Simulation summary

At the r2SCAN+U level, fresnoite-type V3K2O8 shows a T_Curie of 0.82 K, a magnetic transition temperature (MFA) of 1.4 K, a θCW of 1.4 K, a width of the magnon spectrum of 1.5 meV, a spin-wave stiffness of 2.5 meV Å² and a magnetic exchange stiffness (Aex) of 0.00 pJ/m. In experiments on it, the Curie-Weiss temperature is -17 K (along c, from the ⁵¹V NMR shift, on a single crystal).

According to r2SCAN+rVV10, MoW3Te4Se4 (space group P-6m2) has a Te 5p electron count per atom (filled states) of 4.1, an occupied Te 5p band centre relative to the VBM of -3.31 eV, a Se 4p electron count per atom (filled states) of 4.2 and an occupied Se 4p band centre relative to the VBM of -3.92 eV.

According to r2SCAN+SOC, holes in HfFeIrAl (space group F-43m) (remark: The undoped crystal's own electrons and holes change the coefficient by 10 μV/K or more up to 10¹⁹ per cm³ at 600 K and up to 10²⁰ at 900 K, and the second set's often at heavier doping and lower temperature too. Those values hang on the gap, and on giving electrons and holes the same relaxation time. HSE06 gives these bands a gap of 1.40 eV) has a (S²σ/τ)_max at room temperature subject to abs(S) ≥ 100 μV/K of 4.9 ×10¹⁰ W/(m K² s) and a (S²σ/τ)_max at T = 600 K subject to abs(S) ≥ 100 μV/K of 18 ×10¹⁰ W/(m K² s).

At the DD-RSH-CAM level, Cu vacancy in Cu2MgGeTe4 (space group I-42m) shows a trap level Et − Ev (0/1-) of 0.05 eV and a trap depth Ec − Et (0/1-) of 1.05 eV.

According to r2SCAN+rVV10, Ag2TeSeS2 (space group Cc) has a shortest Te–S bond length of 2.37 Å, a shortest Ag–S bond length of 2.49 Å and a shortest Te–Se bond length of 2.56 Å.

At the r²SCAN level, BiTa6Sb (space group Pm-3) shows a magnetic moment of 0.00 μB per atom.

At the r2SCAN+rVV10 level, CuLiCs2Cl6 (space group I4/mmm) shows a DOS effective mass md* of the conduction band of 7.2 m₀, a 300 K effective density of conduction-band states NC of 4.9e+20 per cm³, an effective mass of holes of 2.7 m₀, a DOS effective mass m*_DOS (holes) of 5.0 m₀, an effective valence band density of states (300 K) of 2.8e+20 per cm³ and an energy separation between the two highest valence bands of 0.00 eV.

At the r²SCAN level, iron tetraphosphide (space group C2/c) shows a formation energy of -0.34 eV atom⁻¹.

At the r2SCAN with HSE06 band edges level, a H(i) center in CdSiAsP (space group I212121) (in the growth environment that most promotes this defect) shows a defect formation energy E^f for a mid-gap Fermi level of 1.46 eV.

At the r²SCAN level, BiInPd2Hf2 (space group I-42d) shows an effective hole mass parallel to the ab plane of 0.65 m₀ and a hole mass parallel to the c-axis of 0.67 m₀.

At the r²SCAN level, RhRuBaAs2 (space group I-4m2) (remark: metallic, and in good metals electrons carry most of the heat) shows a K/G of 1.92, a longitudinal wave speed cL of 4.41 km s⁻¹, a transverse sound velocity of 2.44 km s⁻¹, a Debye-averaged speed of sound of 2.72 km s⁻¹, a ΘD of 291 K and a κ_min of 0.67 W m⁻¹ K⁻¹.

According to r²SCAN, ordered CdSe0.5Te0.5 (space group Pmm2) has a lattice parameter along the a axis of 4.501 Å, a b of 4.501 Å, a c of 18.92 Å, a ρ of 5.609 g/cc and an average nearest-neighbor distance ⟨dNN⟩ of 2.726 Å.

According to rVV10, PtGeS2Se (space group C2/m) has a lowest ω_opt(Γ) (< 0 if imaginary) of 35.29 cm^-1.

According to r²SCAN, ScHfPd4Si2 (space group Amm2) has an average interband dielectric loss factor ε″ over the 800–2500 nm band of 25.

According to r2SCAN+rVV10, barium tritelluride (space group P-421m) (temperature: 300 K) has a Λ_median of heat-carrying phonons of 8.1 nm, a median vg of heat-carrying phonons of 1.4 km s⁻¹ and a thermal-conductivity-weighted median phonon lifetime of 5.8 ps.

At the HSE06 level, BeCd4S5 (space group I-4) shows a high-frequency relative permittivity of 5.19, an optical refractive index of 2.28, an optical birefringence of 0.007, a R (below Eg) of 0.152 and an electronic part of the polarisability (αel) of 31.5 Å³ per formula unit.

According to r²SCAN, lithium titanium oxyphosphate (space group P-1) has a bulk modulus of 91 GPa.

According to r²SCAN, AmGaTeO6 (space group P-31c) has an electron eff. mass (ab plane) of 15 m₀ and an electron effective mass me* along the c direction of 12 m₀.

According to SCAN, Tl2TeI6 (space group P21/c) has a calculated energy band gap of 1.76 eV. Experiment gives Tl2TeI6 (P21/c) an optical gap of 1.47 eV (optical).

According to r2SCAN+rVV10, CuLaSe2 (space group P3m1) has an energy separation between the two highest valence bands of 0.00 eV.

According to r2SCAN+rVV10, SnSbF5 (space group Pbcm) has a F_vib including zero-point energy at 50 K of 39 meV per atom, a F_vib including zero-point energy at 100 K of 35 meV per atom, a F_vib including zero-point energy at 200 K of 17 meV per atom, a F_vib including zero-point energy at 298 K of -11 meV per atom, a F_vib including zero-point energy at 600 K of -138 meV per atom and a F_vib including zero-point energy at 1000 K of -365 meV per atom.

According to PBEsol, LiO8 (space group Cm) (P = 1.5 GPa) has a lowest ω_opt(Γ) (< 0 if imaginary) of -37.70 cm^-1.

At the r²SCAN level, a (112) slab of Ga5PtU (space group P4/mmm) (2 Ga termination above UPtGa) shows a direction-averaged surface stress (tensile positive) of 1.5 N/m.

According to r2SCAN+rVV10, aluminium selenide (space group Imm2) has a F_vib including zero-point energy at 50 K of 39 meV per atom, a F_vib including zero-point energy at 100 K of 35 meV per atom, a F_vib including zero-point energy at 200 K of 17 meV per atom, a F_vib including zero-point energy at 298 K of -11 meV per atom, a F_vib including zero-point energy at 600 K of -137 meV per atom and a F_vib including zero-point energy at 1000 K of -363 meV per atom.

According to r²SCAN, Al2CuMn (space group P4/mmm) has a Mn 3d electron count per atom (filled states) of 5.9, an EF-referenced center of mass of the occupied Mn 3d partial DOS of -2.46 eV, a Cu 3d electron count per atom (filled states) of 9.7, an EF-referenced center of mass of the occupied Cu 3d partial DOS of -4.23 eV, an Al 3p electron count per atom (filled states) of 2.5 and an EF-referenced center of mass of the occupied Al 3p partial DOS of -4.26 eV.

At the r²SCAN level, Sn4CuNiSr2 (space group Amm2) shows an average Bader charge of Sr of 1.38 e, an average Bader charge of Ni of -0.59 e, an average Bader charge of Cu of -0.47 e and an average Bader charge of Sn of -0.43 e.

According to PBEsol, the (11-20) surface of ZrPtGe (space group P63mc) (4.3 Å film) has a calculated energy band gap of 0.00 eV.

At the r²SCAN level, In9Ag2Eu3 (space group Immm) shows an average Bader charge of Eu of 1.25 e, an average Bader charge of Ag of -0.44 e and an average Bader charge of In of -0.32 e.

According to r²SCAN, AlInMgS4 (space group I-4) (temperature: 300 K) has a cubic anharmonic force as a percentage of the harmonic force at classical thermal displacements of 19, a 4ph percentage of the scattering rate of heat-carrying modes of 8 and a coherences' conductivity κC as a percentage of total lattice thermal conductivity of 1.

At the r2SCAN+rVV10 with HSE06 band edges level, a film of R-3 CaPdF6(12-32) on F-43m GaN(110) shows a band offset VBM(CaPdF6) − VBM(GaN) of -2.79 eV and a band offset CBM(CaPdF6) − CBM(GaN) of -1.36 eV.

According to r2SCAN+rVV10 shifted to the HSE06 gap, C14H8N6S2 (space group P-1) has a static index of refraction (electronic only) of 1.95, a high-frequency relative permittivity of 3.80, an index of refraction at 589 nm of 2.04, an optical birefringence (λ → ∞) of 0.288, a birefringence Δn at 589 nm of 0.337 and an Abbe number (νd) of 14.

According to HSEsol, a (100) slab of CdNaPS4 (space group I-4) (12.8 Å thick) has a surface electron affinity χ of 3.22 eV.